Computed values

NiGa2O4 (nickel gallium oxide) (Imma)
functional: r2SCAN+U
magnetic moment: 0.00 Bohr magnetons per atom

film of hexagonal WC (10-10) on hexagonal Mg (10-11), fit 3
functional: r2SCAN+rVV10
work of separation: 2.64 J/m2
shortest interfacial contact distance: 2.12 Å
contact potential difference Φ(film) − Φ(substrate): 1.58 eV

MnGa2WO8 (Cmmm)
functional: HSE06
ε∞: 5.43
index of refraction (n): 2.33
optical anisotropy Δn: 0.485
below-bandgap Fresnel reflectance: 0.159
αe: 17.4 Å³ per formula unit

laffittite (AgHgAsS3)
functional: HSE06
theoretical band gap Eg: 2.09 eV
measured: optical gap = 1.9 eV (at an unstated temperature)

ordered K0.5Li0.5NpBr4 (P-1)
functional: r2SCAN+rVV10
ΔEf: -1.84 eV per atom

SrPbBr4 (P2/m)
functional: r2SCAN+rVV10
electron band mass: 0.82 m₀

Hf4C3O (Cmmm), (201) surface, Hf4C3O termination above Hf4C3O
functional: r²SCAN
displacement of surface hafnium atoms away from the middle of the slab: -0.11 Å
displacement of surface oxygen atoms away from the middle of the slab: -0.09 Å
displacement of surface carbon atoms away from the middle of the slab: 0.02 Å

Ho2SiO4S (Pbcm)
functional: r²SCAN
Froehlich coupling parameter of the electron polaron: 2.27
polaronic binding energy of a conduction electron: 117 meV
effective mass of the electron polaron: 0.92 m₀
Fröhlich α (holes): 3.57
E_bind of the hole polaron: 190 meV
⟨ħω_LO⟩: 50 meV

Ta2Ru5B2P (P4/mbm)
functional: r²SCAN
plasma frequency: 3.34 eV
√⟨v_F²⟩: 4.92 ×10⁵ m/s
ρ0 × λ: 23.1 ×10⁻¹⁶ Ω m²
min. plasma freq.: 2.02 eV
largest principal plasma frequency: 5.02 eV
product of bulk resistivity and mean free path (ρ0λ) along the optimal axis: 10.9 ×10⁻¹⁶ Ω m²

Li2Cu2Br5 (P-1)
functional: r2SCAN+rVV10
distance to the convex hull: 71 meV atom⁻¹
E_coh: 3.03 eV per atom
density ρ: 4.10 g cm⁻³

KBaBiPoO6 (P21/m)
functional: r²SCAN
λ at the reflectance dip: 400 nm
R at the reflectance dip: 11 %

Li2EuYF8 (I-4)
functional: r2SCAN shifted to the HSE06 gap
refractive index extrapolated to infinite wavelength: 1.45
ε∞: 2.09
real refractive index (589 nm): 1.45
static electronic birefringence: 0.015
birefringence (λ = 589 nm): 0.015
Abbe coefficient: 130

Zr2ON2 (C2/m)
functional: r²SCAN
distance to the convex hull: 89 meV atom⁻¹
E_coh: 7.08 eV per atom
density ρ: 5.35 g cm⁻³

CsCdSnCl5 (C2/c)
functional: r2SCAN+rVV10
electric field gradient Vzz at Cs: 6.48 ×10²¹ V/m²
quadrupole asymmetry parameter for cesium: 0.14
modulus of the cesium nuclear quadrupole coupling e²Qq/h: 0.538 MHz
highest pure quadrupole resonance frequency of cesium: 0.115 MHz
electric field gradient Vzz at Cd: -4.62 ×10²¹ V/m²
quadrupole asymmetry parameter for cadmium: 0.66

PtBi2 (platinum dibismuthide) (P31m)
functional: r2SCAN+rVV10
electronic density of states at the Fermi level N(EF): 0.30 per eV per atom

C14H12Ag2N2O4 (C2/c)
functional: r2SCAN+rVV10
dNN(C–H): 1.08 Å
dNN(C–O): 1.26 Å
dNN(C–N): 1.33 Å
C–C nearest-neighbor distance: 1.38 Å
dNN(Ag–O): 2.21 Å

CuHg2GaSe4 (I-42m)
functional: r2SCAN+rVV10
ΔEf: -0.38 eV per atom

BaCuCrS3 (P21/m)
functional: r²SCAN
bandgap pressure coefficient αP: 13.7 meV/GPa
theoretical bandgap volume deformation potential αV: -0.83 eV
theoretical dE_g^dir/d ln V: -0.83 eV
normalized volume derivative of the magnetic moment, (V/M)(dM/dV): 0.31
bulk modulus under hydrostatic loading: 60.8 GPa

K3Ag2Br7 (I4/mmm)
functional: r2SCAN+rVV10
imaginary part of the interband dielectric function at 0.5 eV: 7.2
imaginary part of the interband dielectric function at 0.75 eV: 7.7
imaginary part of the interband dielectric function at 1 eV: 7.9
imaginary part of the interband dielectric function at 1.25 eV: 6.1
imaginary part of the interband dielectric function at 1.5 eV: 2.0
imaginary part of the interband dielectric function at 2 eV: 0.97

YHf2B6 (P6/mmm)
functional: r²SCAN
theoretical electronic band gap Eg with SOC included: 0.00 eV

Ba2TeSe2 (I4/mmm), As-for-Se substitution
functional: r2SCAN+rVV10 with HSE06 band edges
number of unpaired spins in charge state +1: 2
number of unpaired spins in charge state 0: 1
number of unpaired spins in charge state -1: 0.00

Ti5Si4 (P41212), neutral Si vacancy, 8b site (0.14, 0.79, 0.92), under Si-rich conditions
functional: r²SCAN
unrelaxed E_form: 3.52 eV
variation of the total magnetic moment: 0.0 μ_B

BaRu2BP (I4mm)
functional: HISS
theoretical band gap Eg: 0.00 eV

TiMnSi (Pnma)
functional: r²SCAN
elastic stiffness constant C11: 242 GPa
elastic stiffness constant C12: 96.8 GPa
elastic stiffness constant C13: 42.1 GPa
elastic stiffness constant C22: 224 GPa
elastic stiffness constant C23: 76.5 GPa
elastic stiffness constant C33: 270 GPa

CdGa6As4Se4 (P-42m)
functional: r2SCAN+rVV10
ΔEf: -0.56 eV per atom

Sr(OH)I (strontium hydroxide iodide) (C2/m)
functional: r2SCAN + SOC
magnitude of the valence-band spin splitting: 0.00 meV
valence-band spin-splitting coefficient α: 0.00 eV Å
conduction-band spin splitting: 0.00 meV
conduction-band spin-splitting constant α: 0.00 eV Å

Cd4HgSeTe4 (Cm)
functional: r²SCAN
harmonic average of the effective mass of holes over crystal directions: 0.129 m₀

Ba3Sb4O (P21/c)
functional: HSE06
theoretical band gap Eg: 0.75 eV

LaAuGa (Imm2), (101) surface, ending in half a plane of Au over 2 Ga
functional: r²SCAN
work function Φ: 4.33 eV

CaLa3As4 (Pm-3m)
functional: r2SCAN+rVV10
λ at the reflectance dip: 620 nm
R at the reflectance dip: 25 %

ScRh2IrB (P4/mmm)
functional: r²SCAN
ε′(633 nm): 17
imaginary relative permittivity (2nk) at 633 nm: 26

ordered Mg0.5Cd0.5Te (P-4m2)
functional: r2SCAN+rVV10
r2SCAN Boltzmann-transport lattice thermal conductivity κl along the best-conducting direction at room temperature: 5.51 W/(m K)
increase in lattice thermal conductivity on isotopic purification at room temperature (dispersion-corrected r2SCAN): 2.1 %